Formula; Symmetry; Case; Functional; Remark; Result; experiment
antifluorite K₂Te; -; -; r²SCAN+rVV10; -; energy of formation -1.21 eV/atom; -
Ba3CS; P-1; compare: mixture; RPBE; -; "volume in RPBE 42.08 Å³ per atom; formation energy in RPBE -0.808 eV per atom; largest moment on an atom in RPBE 0.09 μB"; -
orthorhombic Ba₂Ir₄Si₅; Cmcm; -; r2SCAN; -; "mean Bader charge (Ba) 1.26 e; mean Bader charge (Ir) -1.62 e; mean Bader charge (Si) 0.80 e"; -
rhombohedral magnesium cyanamide (01-12)/cubic magnesium sulfide (100); -; -; r²SCAN+rVV10 with HSE06 band edges; -; "valence offset (film less substrate) -1.11 eV; conduction offset (film less substrate) 0.0772 eV"; -
HfLu on amorphous Al2O3; -; -; r2SCAN; "a learned potential made the glass; this method failed a lab check: effective work function on HfO₂"; effective work function 3.48 eV; -
β-Si₃N₄; -; pair made of H at an interstitial site and O at an interstitial site; HSE06; "the host may rearrange around H_i–O_i(-1); the host may rearrange around O_i(-2)"; binding energy (positive if they attract) (H_i(+1) + O_i(-2) → H_i–O_i(-1)) 2.92 eV; -
monoclinic Hf₂ZrS₄Te₂; C2/m; ultrathin sheet, 2L; rVV10; -; cleavage energy 0.36 J/m2; -
hexagonal ZnIn₂S₄; P-3m1; -; HSE06; -; "electronic permittivity 5.68; refractive index 2.38; birefringence 0.118; reflectance below the gap 0.167; electronic polarisability 23.5 Å³ per formula unit"; "ZnIn2S4 (R3m): refractive index 2.5 (single crystal, at 480 nm, interference fringes at 10 micrometre wavelength); ZnIn2S4 (phase not stated): electronic permittivity 6 (in the basal plane, 300 K, uniaxial (non-spinel) modification, infrared)"
tetragonal Sr₂MgAu₄Al₃; P-4m2; -; r2SCAN; -; "states at the Fermi level per eV per atom of its element (Sr 4d) 0.71; states at the Fermi level per eV per atom of its element (Au 5d) 0.099; states at the Fermi level per eV per atom of its element (Al 3p) 0.80"; -
Ba3Pb(BO3)3; R-3; -; r2SCAN; -; "field gradient Vzz (Ba) 11.6 ×10²¹ V/m²; field gradient's asymmetry (Ba) 0.84; quadrupole coupling size (Ba) 66.1 MHz; highest NQR line (Ba) 36.7 MHz; field gradient Vzz (B) 2.59 ×10²¹ V/m²; field gradient's asymmetry (B) 0.36"; -
orthorhombic LaYSe₃; Pnma; -; r²SCAN+rVV10; -; volume 26.2 Å³/atom; -
orthorhombic Mn₅B₆; Cmmm; -; r2SCAN; -; "highest mode slope 5.5 cm-1/GPa; highest mode Gruneisen parameter 1.47; least Gruneisen parameter of modes from 50 cm-1 1.1; bulk modulus 237 GPa"; -
trigonal MgSiTeO₆; P-31c; -; r2SCAN; -; "energy above hull 49 meV/atom; cohesive energy 5.00 eV/atom; density 4.97 g/cm³; formation energy with spin-orbit coupling -2.133 eV/atom"; -
tetragonal Pd₄CuAg₃; I4/mmm; -; r2SCAN; -; "mean Bader charge (Pd) -0.16 e; mean Bader charge (Cu) 0.28 e; mean Bader charge (Ag) 0.12 e"; -
monoclinic CaAg₂SiF₈; P2/m; -; r2SCAN; -; "hole mass (along b) 3.3 m_e; hole mass (at 12° from [101]) 27 m_e"; -
tetragonal AgCuIn₂Te₄; I-42m; -; HSE06; -; volume 32.3 Å³/atom; -
W11Al4; P42/mnm; (310) surface; r2SCAN; -; surface energy 3.01 J/m2; -
monoclinic C₁₃H₁₄O₇; C2/c; -; r²SCAN+rVV10; -; "electron mass (normal to the ab plane) 2.2 m_e; electron mass (along a) 13 m_e; electron mass (along b) 37 m_e"; -
Hg3S2Se; P-4m2; P-4m2 order with 44% unlike pairs; SG4; -; energy of formation -0.14 eV/atom; -
orthorhombic KCuAlF₆; Pnma; -; r2SCAN; -; net moment 0.00 μB/atom; -
monoclinic HfSe₃; P2₁/m; under uniaxial strain of +1.5% in the [010] direction; optB88-vdW; -; lowest optical phonon at the zone centre (negative if imaginary) 41.46 cm⁻¹; -
cubic Sr₂CoHfO₆; Fm-3m; -; r²SCAN+U; -; "calculated least direct gap 1.31 eV; calculated band gap with spin-orbit coupling 1.30 eV"; -
amorphous germanium-tellurium-selenium (24 at.% Ge, 44 at.% Te and 32 at.% Se); -; -; r²SCAN+rVV10; a learned potential made the glass; "density 4.914 g/cm³; Young's modulus 17.751 GPa; mean coordination 2.547; mean bond length 2.551 Å; formation energy -0.049 eV/atom"; -
monoclinic AgInTeSe; Cc; Fe on the In site; r²SCAN+rVV10 with HSE06 band edges; -; "unpaired electrons (charge 0) 5; unpaired electrons (charge -1) 4"; -
triclinic In₃AsSe₆; P-1; -; r²SCAN+rVV10; -; calculated least direct gap 1.55 eV; -
tetragonal MnIr₄Al₃; I4/mmm; -; r2SCAN; -; "mean Bader basin volume (Mn) 9.1 Å³; mean Bader basin volume (Ir) 21.7 Å³; mean Bader basin volume (Al) 4.3 Å³"; -
cubic CeMn₃Cr₄O₁₂; Im-3; -; r²SCAN+U; -; "mean Bader charge (Ce) 2.15 e; mean Bader charge (Mn) 1.80 e; mean Bader charge (Cr) 1.88 e; mean Bader charge (O) -1.26 e"; -
trigonal Ca₂Zn₂O₂SeTe; P3m1; -; r2SCAN; -; "density 4.659 g/cm³; mean distance to the nearest neighbour 2.168 Å; lattice constant a 3.955 Å; lattice constant c 11.82 Å; mean distance from the Ca site to its 3 nearest neighbours 2.342 Å"; -
monoclinic Na₃Np₂VN₆; C2/m; -; r2SCAN; -; net moment 0.33 μB/atom; -
orthorhombic K₂CuCl₂F₂; Cmce; -; r²SCAN shifted to the HSE06 gap; -; "onset of direct absorption at 1 per μm 4.22 eV; calculated onset above band gap 0.33 eV; onset of direct absorption at 10 per μm 4.25 eV; direct absorption at 589 nm 0.00 per μm; efficiency of an ideal solar cell 0.5 μm thick by direct absorption 0.0 %"; -
SrCaTi2Ge2O10; P21; -; r2SCAN; -; "strongest infrared line 274 cm-1; strongest infrared line's intensity 2079 km/mol; total infrared intensity 20737 km/mol; highest polar longitudinal frequency 886 cm-1"; -
Ti9C2N4; P-3c1; -; r2SCAN; -; energy of formation -1.34 eV/atom; -